Calculated properties

Al3Pd6NbTa2 (Cmmm, #65) was studied in DFT (r2SCAN), where its volume equals 15.1 Å^3/atom.

Within DFT (r2SCAN), Y3SnB (Pm-3m) is found to have a volume of 25.3 Å^3/atom.

Within r²SCAN+rVV10, UAgBr6 (C2, #5) is found to have a volume of 31.4 Å^3/atom.

MnCrTa4 (Amm2, #38) was studied in DFT (PBEsol), where its volume equals 15.3 Å^3/atom.

beta-platinic oxide ([001] axis strained uniaxially by -1.5%) was studied in DFT (PBEsol), where its volume equals 10.6 Å^3/atom.

RuNi8S8 (Fm-3m, #225) was studied in DFT (r2SCAN), where its volume equals 14.4 Å^3/atom.

Zn2MgRb2Si2H10 (P-1, #2) was studied in DFT (r2SCAN), where its volume equals 15.6 Å^3/atom.

V2MgCuO6 (Pca21, #29) was studied in r²SCAN+U, where its volume equals 11.3 Å^3/atom.

PdFeS2 (P-6m2, #187) ([0001] axis strained uniaxially by -1%) was studied in DFT (PBEsol), where its volume equals 14.6 Å^3/atom.

Within DFT (r2SCAN), Ba3In2O5Cl2 (I4/mmm) is found to have a volume of 18.9 Å^3/atom. As measured, it has a volume of 18.64 Å³/atom (diffraction).

Cs2ScCl5 (P4/mmm) was studied in MS0, where its volume equals 36.5 Å^3/atom.

La2IrPdCu (P4/nmm) was studied in DFT (r2SCAN), where its volume equals 23.2 Å^3/atom.

Within DFT (r2SCAN), In4AgPtSr2 (Amm2, #38) is found to have a volume of 25.3 Å^3/atom.

Mn2Ce3P2N3 (I4/mmm, #139) was studied in DFT (r2SCAN), where its volume equals 14.9 Å^3/atom.

C10H6Tl2F4N4 (C2/m, #12) was studied in HSE06+D3(BJ), where its volume equals 12.7 Å^3/atom.

BiAl2Ga2Sb3 (C2, #5) was studied in DFT (PBEsol), where its volume equals 29.6 Å^3/atom.

Ti2Ni (I4/mmm) was studied in EAM (force field), where its volume equals 15.4 Å^3/atom. As measured, Ti2Ni (Fd-3m) has a volume of 15.11 Å³/atom (diffraction).

Within DFT (PBEsol), Al4Au3Ba2As (P-4m2, #115) is found to have a volume of 22.1 Å^3/atom.

Within DFT (r2SCAN), ZnPdIr2Sc4 (R-3m, #166) is found to have a volume of 17.2 Å^3/atom.

Within DFT (r2SCAN), Zn2LiSb (Fm-3m, #225) is found to have a volume of 19.1 Å^3/atom.

Within DFT (PBEsol), HgAg2SiSTe3 (Cm, #8) is found to have a volume of 28.1 Å^3/atom.

Within EAM (force field), PdPtAuCu2 (Cm) (at 5 GPa) is found to have a volume of 13.5 Å^3/atom.

Within DFT (r2SCAN), BaSn(PO4)2 (C2/m) is found to have a volume of 14.2 Å^3/atom. Measurements on BaSn(PO4)2 (C2/m) find a volume of 14.13 Å³/atom (293 K, diffraction).

Zn8RuY3 (R3m, #160) was studied in DFT (r2SCAN), where its volume equals 17.3 Å^3/atom.